{"compound": "PdZnAl4 (11-20) surface", "space_group": "R-3m", "system": "6.2 Å thick film", "method": "DFT-r2SCAN", "remark": "doubtful: it includes the strain energy of another functional's geometry", "surface formation energy [J/m^2]": 1.27}
{"compound": "WSSe", "space_group": "P-3m1", "system": "freestanding sheet, 2 layers thick", "method": "PBE+D3(BJ)", "cleavage energy E_cl [J/m^2]": 0.62}
{"compound": "hexagonal Li3P", "space_group": "P63/mmc", "method": "diffusion Monte Carlo on cohesion (with LDA's fixed nodes)", "DMC atomization energy per atom [eV atom⁻¹]": 2.84}
{"compound": "α-rhombohedral boron", "method": "vdW-DF2", "remark": "doubtful", "electron effective mass m* [mₑ]": 1.55, "observed": "B (β-rhombohedral, R-3m): electron mass 4.5 m_e"}
{"compound": "In2SbBi", "system": "Si_Bi defect (site 2 of 3) in a sheet, 1-in-6 replacement", "method": "DFT-r2SCAN", "remark": "doubtful: it includes the strain energy of another functional's geometry", "substitutional energy [eV]": 1.62}
{"compound": "CsSnF3", "space_group": "R3m", "method": "DFT-r2SCAN", "volume [Å³ per atom]": 22.9, "observed": "CsSnF3 (P21/c): volume 22.72 Å³/atom (296 K, diffraction)"}
{"compound": "Cu2RhPt", "space_group": "I4/mmm", "system": "fixed Ru2RhPt cell", "method": "DFT-r2SCAN", "DOS near E_F (about ±0.2 eV) [states/eV per atom]": 1.387, "mean Fermi velocity ⟨v_F⟩ [10⁵ m/s]": 2.745, "direction-averaged Drude plasma frequency [eV]": 5.210, "intraband plasma energy for polarisation parallel to the basal plane [eV]": 5.601, "bare c-axis plasma frequency ω_p,c [eV]": 4.324, "mean ρ_0 × λ over crystal directions [10⁻¹⁶ Ω m²]": 6.803}
{"compound": "K2PtO3", "space_group": "C2/m", "method": "DFT-PBE", "total magnetic moment per atom [μB per atom]": 0.00}
{"compound": "CaDyS2", "space_group": "Fd-3m", "method": "DFT-PBEsol", "bulk modulus K [GPa]": 82}
{"compound": "CuPt-type InGaAs2", "method": "DFT-HSE06", "calculated minimum vertical band gap [eV]": 0.477, "observed": "Ga0.5In0.5As (alloy, F-43m): band gap 0.72 eV (polycrystal, 300 K, direct, n = 5e16 to 2.5e18 cm-3, photoconductivity)"}
{"compound": "cubic double perovskite Sr2MnTeO6", "method": "r2SCAN+U", "volume [Å³ per atom]": 13.0}
{"compound": "CuAgIn2Te4", "space_group": "I-4", "method": "PET-OMAD-S (machine-learned potential)", "volume [Å³ per atom]": 31.4}
{"compound": "La6Al2As7", "space_group": "R-3", "method": "PET-OMat, quasi-harmonic to first order (on a structure that the potential relaxed and DFT didn't)", "average linear thermal expansion coefficient at 300 K (machine-learning potential) [10⁻⁶/K]": 11.4, "MLIP-predicted mean CLTE, 300 K to 1000 K [10⁻⁶/K]": 11.7, "linear thermal expansion coefficient along the a axis at 300 K from a machine-learning potential [10⁻⁶/K]": 8.5, "b-axis CTE at 300 K (ML potential) [10⁻⁶/K]": 8.5, "thermal expansion coefficient along the c axis at 300 K from a machine-learned potential [10⁻⁶/K]": 17.3}
{"compound": "scheelite-type yttrium tantalate", "method": "r2SCANh", "calculated bandgap energy [eV]": 5.88, "observed": "YTaO4 (phase not stated): optical gap 5.0 eV (luminescence excitation spectrum)"}
{"compound": "rock-salt PbTe", "space_group": "Fm-3m", "method": "GFN1-xTB (tight binding)", "isotropic aggregate V_P [km s⁻¹]": 4.220, "shear sound speed (polycrystalline) [km s⁻¹]": 2.326, "Debye temperature from elastic wave velocities [K]": 248.1, "observed": "longitudinal speed of sound 2910 m/s, or 2.91 km/s (rock-salt, ultrasonic), transverse speed of sound 1610 m/s (300 K, ultrasonic pulse-echo), Debye temperature 130 K (rock salt, 300 K)"}
{"compound": "MgNi2Cl6", "space_group": "C2/m", "method": "r2SCAN+U", "calculated density [g/cc]": 2.99, "energy relative to competing phases [meV/atom]": 5}
{"compound": "LiLaSn2", "space_group": "Cmcm", "method": "DFT-r2SCAN", "calculated density [g/cc]": 6.28, "energy relative to competing phases [meV/atom]": -6, "energy of cohesion [eV atom⁻¹]": 3.72, "electronic DOS g(E_F) [per eV per atom]": 0.26}
{"compound": "copper (Cu)", "space_group": "Fm-3m", "system": "under uniaxial strain of +1% in the [111] direction", "method": "DFT-PBE", "volume [Å³ per atom]": 11.9, "observed": "unstrained Cu (Fm-3m): volume 11.79 Å³/atom (293 K, diffraction)"}
{"compound": "rock-salt CaSe", "space_group": "Fm-3m", "system": "(001) surface, 11.8 Å film", "method": "DFT (LDA)", "conduction band minimum below the vacuum level [eV]": 2.98, "observed": "CaSe (Fm-3m): surface electron affinity 2.32 eV (temperature dependence of conductivity and thermionic emission)"}
{"compound": "LaAl3C3", "space_group": "Pm-3n", "method": "DFT-r2SCAN", "total magnetic moment per atom [μB per atom]": 0.00}
{"compound": "TiTeS", "space_group": "P-3m1", "method": "vdW-DF3-opt2", "calculated density [g/cc]": 5.20, "energy relative to competing phases [meV/atom]": 80, "electronic DOS g(E_F) [per eV per atom]": 0.50}
{"compound": "As-doped ZnTe (10^17.5 cm⁻³) grown at 500 °C with an anion share of 0", "method": "r2SCAN", "remark": "in holes, at the solubility limit", "log₁₀ of the upper limit on doping in cm⁻³": 19.61}
{"compound": "bcc sodium", "system": "at a pressure of 2 GPa", "method": "LDA (VWN)", "DOS near E_F (about ±0.2 eV) [states/eV per atom]": 0.412, "mean Fermi velocity ⟨v_F⟩ [10⁵ m/s]": 11.16, "direction-averaged Drude plasma frequency [eV]": 6.572, "mean ρ_0 × λ over crystal directions [10⁻¹⁶ Ω m²]": 12.34, "observed": "Na (bcc, Im-3m) at ambient pressure: plasma energy 5.71 eV (optical)"}
{"compound": "K4NiO4", "space_group": "P4_2/nmc", "method": "DFT-r2SCAN", "maximum magnetic moment on an individual atom [μB]": 1.97, "saturation magnetization [T]": 0.00, "energy of the lowest non-ferromagnetic order relative to the ferromagnetic state [meV per magnetic atom]": -4}